Simulation summary

Q: What does LDA give for Ba<sub>2</sub>YCu<sub>4</sub>O<sub>8</sub> in Cmmm?
A: The c<sub>33</sub> is 210 GPa, the c<sub>44</sub> is 21.0 GPa and the c<sub>66</sub> is 61.7 GPa.

Task: estimate the PBEsol result for hcp Er.
Answer: c<sub>33</sub> 95.1 GPa, c<sub>44</sub> 30.0 GPa and c<sub>66</sub> 30.5 GPa
Experimentally, it has a C33 of 85.5 GPa (hcp, single crystal, 298 K, adiabatic) and a C44 of 27.4 GPa (295 K, measured values compiled by Hearmon).

Q: What does rVV10 give for rock-salt BaO in Fm-3m?
A: The c<sub>33</sub> is 132 GPa, the c<sub>44</sub> is 34.7 GPa and the c<sub>66</sub> is 34.7 GPa.
In experiments on it, the C44 is 33.7 GPa (experimental value quoted from Madelung's handbook).

Task: estimate the PBEsol result for ZrCo<sub>2</sub>P<sub>2</sub> in P-3m1.
Answer: c<sub>33</sub> 297.4 GPa, c<sub>44</sub> 104.6 GPa, Poisson's ratio ν<sub>H</sub> in the Hill approximation 0.304, longitudinal wave velocity of the polycrystalline aggregate 6.835 km/s, polycrystalline shear wave velocity 3.625 km/s and Θ<sub>D</sub> (elastic) 504.4 K

Task: estimate the PBEsol result for RbAlSi in P63/mmc.
Answer: c<sub>33</sub> 45.40 GPa, c<sub>44</sub> 12.76 GPa, Poisson's ratio ν<sub>H</sub> in the Hill approximation 0.221, longitudinal wave velocity of the polycrystalline aggregate 4.956 km/s, polycrystalline shear wave velocity 2.967 km/s and Θ<sub>D</sub> (elastic) 315.6 K

Task: estimate the r2SCAN result for Sc<sub>2</sub>Ni<sub>2</sub>Te in P-6m2.
Answer: c<sub>33</sub> 136.9 GPa, c<sub>44</sub> 2.58 GPa and Poisson's ratio ν<sub>H</sub> in the Hill approximation 0.454

Task: estimate the BEEF-vdW result for BaV<sub>2</sub>O<sub>6</sub>·H<sub>2</sub>O in P2<sub>1</sub>2<sub>1</sub>2<sub>1</sub>.
Answer: c<sub>33</sub> 27.8 GPa, c<sub>44</sub> 11.3 GPa and c<sub>66</sub> 23.3 GPa

Q: What does PBEsol give for YRh<sub>3</sub>B<sub>2</sub> in P6/mmm?
A: The c<sub>33</sub> is 336.9 GPa, the c<sub>44</sub> is 113.7 GPa, the Poisson's ratio ν<sub>H</sub> in the Hill approximation is 0.279, the longitudinal wave velocity of the polycrystalline aggregate is 6.583 km/s, the polycrystalline shear wave velocity is 3.645 km/s and the Θ<sub>D</sub> (elastic) is 516.0 K.

Task: estimate the HSE06+D3 result for chalcopyrite ZnGeAs<sub>2</sub>.
Answer: c<sub>33</sub> 116 GPa, c<sub>44</sub> 59.8 GPa and c<sub>66</sub> 58.2 GPa

Task: estimate the revPBE result for skutterudite CoAs3 in Im-3.
Answer: c<sub>33</sub> 232 GPa, c<sub>44</sub> 74.9 GPa and c<sub>66</sub> 74.9 GPa

Q: What does HSE06 give for Ta<sub>4</sub>Mo<sub>3</sub> in P6/mmm?
A: The c<sub>33</sub> is 360.5 GPa, the c<sub>44</sub> is 41.59 GPa, the Poisson's ratio ν<sub>H</sub> in the Hill approximation is 0.370, the longitudinal wave velocity of the polycrystalline aggregate is 4.813 km/s, the polycrystalline shear wave velocity is 2.187 km/s and the Θ<sub>D</sub> (elastic) is 283.6 K.

Task: estimate the r2SCAN result for SrCaCd2Sn2 in P3m1.
Answer: c<sub>33</sub> 59.26 GPa, c<sub>44</sub> 37.74 GPa, Poisson's ratio ν<sub>H</sub> in the Hill approximation 0.211, longitudinal wave velocity of the polycrystalline aggregate 3.841 km/s, polycrystalline shear wave velocity 2.324 km/s and Θ<sub>D</sub> (elastic) 252.2 K